Computed values

Within r²SCAN+rVV10, C4H12AgNSe5 [Cc] is found to have an electron effective mass of 1.40 electron masses.

Sr2Pb [Pnma] was studied in r²SCAN shifted to the HSE06 gap, where its refractive index at long wavelengths equals 4.13, its electronic permittivity equals 17.1, its refractive index at 589 nm equals 3.26, its birefringence at long wavelengths equals 0.249, its birefringence at 589 nm equals 0.120 and its onset of direct absorption at 1 per μm equals 0.62 eV.

Conduction electrons in Mg2InVN4 [Pmn21] was studied in r²SCAN with spin–orbit coupling, where its Seebeck coefficient at 300 K (doping 1e+18 per cm³) equals -754 μV/K, its Seebeck coefficient at 300 K (doping 1e+19 per cm³) equals -555 μV/K, its Seebeck coefficient at 300 K (doping 1e+20 per cm³) equals -357 μV/K and its Seebeck coefficient at 300 K (doping 1e+21 per cm³) equals -164 μV/K.

Within r²SCAN, La2Ir2Cu [Immm] is found to have a colour CIELAB (L*) of 75, a colour CIELAB (a*) of 2, a colour CIELAB (b*) of 0.00 and a colour CIELAB (C*) of 2.

Ba2Zn5Ge3 [Ibam] was studied in r²SCAN, where its volume equals 22 Å³ per atom.

Within r²SCAN with spin–orbit coupling, C14H30N4O10 [P-1] is found to have a valence spin splitting of 0.00 meV, a valence spin splitting coefficient α of 0.00 eV Å, a conduction spin splitting of 0.00 meV and a conduction spin splitting coefficient α of 0.00 eV Å.

Within r²SCAN+rVV10 with HSE06 band edges, Pm-3m HfRu(110) on R-3 CaSnO3(10-14) (remark: this method failed a lab check: a barrier's change between two metals on one substrate) is found to have an electron barrier of 0.24 eV and a hole barrier of 4.57 eV.

Within MACE-MPA-0+D3(BJ) (machine-learned potential), Cd2Zn3S4Se [I-4m2] is found to have a shear modulus (Hill average) of 17.62 GPa, a Young's modulus (Hill average) of 48.59 GPa, an elastic constant C11 of 105.0 GPa, an elastic constant C12 of 34.40 GPa, an elastic constant C13 of 59.23 GPa and an elastic constant C33 of 86.30 GPa.

Within r²SCAN+rVV10, Mg2HgZnSe4 [I-42m] is found to have a mean on site force constant (Mg) of 101 N/m, a mean on site force constant (Hg) of 69 N/m, a mean on site force constant (Zn) of 98 N/m and a mean on site force constant (Se) of 120 N/m.

The (210) surface of CoSbTe [P213] (no spin) was studied in r²SCAN, where its surface energy equals 1.1 J/m².

Within r²SCAN+U, spiroffite (Mn2Te3O8) (remark: without LO-TO splitting) is found to have a highest zone-center phonon of 755 cm⁻¹.

Within r²SCAN, ordered Cd0.75Zn0.25S [P-43m] is found to have a shear modulus of 20 GPa and a Young's modulus of 55 GPa.

Within HSE, manganese on the gallium site (MnGa) in ZnInGaO4 [R3m] (remark: further charges may be stable) is found to have a zero phonon line (electron capture at charge +1) of 2.64 eV, a relaxation energy (electron capture at charge +1) of 1.14 eV, a mean phonon energy (electron capture at charge +1) of 79 meV, a lower bound on the Huang Rhys factor (electron capture at charge +1) of 14.4, a classical barrier to nonradiative capture (electron capture at charge +1) of 0.50 eV and an emission peak if radiative (electron capture at charge +1) of 1.50 eV.

Within HSE, Yb(IO3)3 [P21/c] is found to have a computed band gap of 4.4 eV.

Within r²SCAN+rVV10, an A15 W (100)/Zr (10-10) junction is found to have a work of separation of 4.97 J/m², a shortest distance across of 2.62 Å and a contact potential of 0.67 eV.

Within r²SCAN, BaGeF6 [R-3m] is found to have a volume of 14 Å³ per atom. Experimentally, it has a volume of 13.63 Å³/atom (diffraction).

CsCuZrS3 [Cmcm] was studied in r²SCAN, where its energy above hull equals 0.0 meV/atom, its cohesive energy equals 4.69 eV/atom and its density equals 4.40 g/cm³.

YLuAg2Te4 [P-3m1] (periodic 1/1 multilayer) was studied in PET-OMat-S (machine-learned potential), where its formation energy equals -0.9 eV per atom.

Sc18CO6N11 [Pmm2] was studied in r²SCAN, where its volume equals 11 Å³ per atom.

C2H7CmO8S [P-1] was studied in r²SCAN+rVV10, where its other spins edge below the valence band top equals 0.61 eV and its other spins edge above the conduction band bottom equals 0.48 eV.

Sc5Co2As [Fmmm] was studied in HSE, where its density of states within about 0.4 eV of the Fermi level equals 0.670 states/eV per atom.

Within r²SCAN, ordered Mg0.5Zn0.5O [P2/m] is found to have a formation energy of -2.2 eV per atom.

Within HSEsol, zincblende InSb is found to have a bulk modulus of 49 GPa. In experiments on InSb (F-43m), the bulk modulus is 46.2 GPa.

Within r²SCAN and HSE06, Ba3InRuIrO9 [P63mc] is found to have an elastic constant (C11) of 217 GPa, an elastic constant (C12) of 82.5 GPa, an elastic constant (C13) of 81.7 GPa, an elastic constant (C33) of 236 GPa and an elastic constant (C44) of 15.7 GPa.

Within r²SCAN, A15 W3Si is found to have a nearest neighbours (W–W) of 2.46 Å and a nearest neighbours (W–Si) of 2.75 Å.

Within r²SCAN, NaGaSiF6 [P312] is found to have a nearest neighbours (Si–F) of 1.70 Å, a nearest neighbours (Na–F) of 2.27 Å and a nearest neighbours (Ga–F) of 2.64 Å.

Cs3VS4 [Pnma] was studied in r²SCAN+rVV10 shifted to the HSE06 gap, where its refractive index at long wavelengths equals 2.10, its electronic permittivity equals 4.41, its refractive index at 589 nm equals 2.27, its birefringence at long wavelengths equals 0.020, its birefringence at 589 nm equals 0.026 and its Abbe number equals 6.7.

a film of TiAl (101) on cubic ZrO2 (111) was studied in r²SCAN+rVV10 with HSE06 band edges (remark: this method failed a lab check: a barrier's change between two metals on one substrate), where its electron barrier equals 0.76 eV and its hole barrier equals 4.24 eV.

CdSr2Ca2O5 [Cm] was studied in GGA-PBEsol, where its energy of mixing from CdSr4O5 and CdCa4O5 in the C2/m structure equals 17.36 meV/atom.

Mg3Zr2In3 [Pmmm] was studied in r²SCAN, where its states at the Fermi level per eV per atom of its element (Zr 4d) equals 0.94, its states at the Fermi level per eV per atom of its element (In 5s) equals 0.010 and its states at the Fermi level per eV per atom of its element (In 5p) equals 0.17.

MgIr2Si2 [P4/nmm] was studied in r²SCAN (remark: metallic, and in good metals electrons carry most of the heat), where its bulk over shear modulus equals 3.28, its longitudinal sound speed equals 5.11 km/s, its transverse sound speed equals 2.38 km/s, its mean sound speed equals 2.68 km/s, its Debye temperature equals 318 K and its minimum lattice thermal conductivity equals 0.87 W/(m K).

Within r²SCAN, MnCu3 [Pm-3m] is found to have a computed band gap of 0.0 eV.